According to r2SCAN, LaCeSn6 intermetallic (Fm-3m) has a mean atomic volume of 27.0 Å3/atom.
According to r2SCAN+rVV10, Ca3Cu2O4Br2 (I4/mmm) has a B/G ratio of 1.43, a longitudinal speed of sound of 4.96 km/s, a sound velocity vT (shear mode) of 2.98 km/s, an average elastic wave velocity vm of 3.30 km/s, a ΘD of 393 K and a κ_min of 0.97 W/(m·K).
At the r2SCAN+rVV10 level, the rubidium lithium plutonium telluride Rb2Li2PuTe4 (C2/m) shows a hole effective mass at 2 degrees from the crystallographic a direction of 0.93 m₀, a mh* (∥ b) of 5.2 m₀ and a mh at 2° to the (001) plane normal of 20 m₀.
According to LDA, a (11-20) slab of lanthanum nickel zinc oxide La2NiZnO6 (R-3) (5.5 Å thin film) (remark: doubtful: it includes the strain energy of another functional's geometry) has a surface energy per unit area of 1.38 J/m2.
At the r2SCAN level, a sheet of Sn2SeTe (+1% biaxial strain in its plane) shows an ionization energy of 4.55 eV.
At the r2SCAN+rVV10 level, SrPd2Bi2 (C2/m) shows a theoretical Eg of 0.00 eV. When SrPd2Bi2 (CaBe2Ge2 type, P4/nmm) is measured, the band gap is 0 eV (a metal, no gap).
At the r2SCAN level, B4AsP3 (P63mc) shows an electron effective mass m* of 0.29 m₀.
At the r2SCAN level, the barium strontium indium oxide BaSr2In6O12 (P-6) (300 K) shows a 50% thermal conductivity accumulation frequency of 56 cm⁻¹ and a 90% thermal conductivity accumulation frequency of 166 cm⁻¹.
At the r2SCAN level, HfTi4Cu intermetallic (P4/mmm) shows an unscreened Drude ħω_p of 3.34 eV, a smallest principal value of unscreened ħω_p of 3.14 eV, a position of the lowest plasmon resonance of 16.67 eV, a plasmonic quality factor −ε1/ε2 at 633 nm of 0.29, a solar absorptance at zero transmittance of 38 % and a visible light transmittance of a 10 nm film of 25 %.
At the PBEsol level, the neutral point defect V(Ru) (14-fold site) in Ta4WRu3 intermetallic (I4/mmm) (supercell of 32 atoms) shows a density of states within about 0.4 eV of the Fermi energy of 0.756 states/eV per atom.
At the SOGGA level, Li2BeZnSb2 (P-4m2) shows a K0 of 52 GPa.
According to LDA, the cesium manganese fluoride CsMnF4 (P4/n) has a largest local spin magnetic moment μ_spin of 3.873 Bohr magnetons. In the lab, it shows an ordered moment of 4 μB (for Mn, 2.2 K, neutron powder diffraction).
According to r2SCAN, TaNi5 (Cmmm) (remark: metallic, and in good metals electrons carry most of the heat) has a B/G ratio of 2.38, a longitudinal speed of sound of 5.65 km/s, a sound velocity vT (shear mode) of 2.93 km/s, an average elastic wave velocity vm of 3.28 km/s, a ΘD of 433 K and a κ_min of 1.3 W/(m·K).
At the r2SCAN+rVV10 level, the yttrium bismuth sulfide Y4BiS2 (Cmcm) shows a number of electrons in occupied 4d states per Y atom of 2.2, an Y 4d-band center vs. EF (occupied states) of -2.64 eV, a number of electrons in occupied 6s states per Bi atom of 1.6, a Bi 6s-band center vs. EF (occupied states) of -11.48 eV, a number of electrons in occupied 6p states per Bi atom of 3.8 and a Bi 6p-band center vs. EF (occupied states) of -3.04 eV.
At the r2SCAN level, Ba2YInO5 (Cmc21) (at 600 K) shows a third-order force as a percentage of the second-order force for classical thermal displacements of 26, a four-phonon scattering as a percentage of all scattering of heat-carrying phonons of 17 and a percent of lattice heat conduction due to interband phonon tunneling of 33.
At the r2SCAN level, the sodium mercury gallium fluoride NaHg2GaF8 (P2/m) shows a magnitude of the Ga quadrupole coupling constant of 14.9 MHz and a Ga NQR frequency ν_NQR (highest line) of 7.96 MHz.